First-principles data

* berndtite (SnS₂) (P3̄m1): rev-vdW-DF2 C33 27.7 GPa, C44 9.6 GPa, C66 44.5 GPa [expt.: C33 = 39 GPa (2H (also labelled 1T), trigonal berndtite, single crystal, 295 K, rho*v_L^2 from time-domain Brillouin scattering velocity)]
* trippkeite (CuAs₂O₄): PBE0 C33 166 GPa, C44 15.9 GPa, C66 15.9 GPa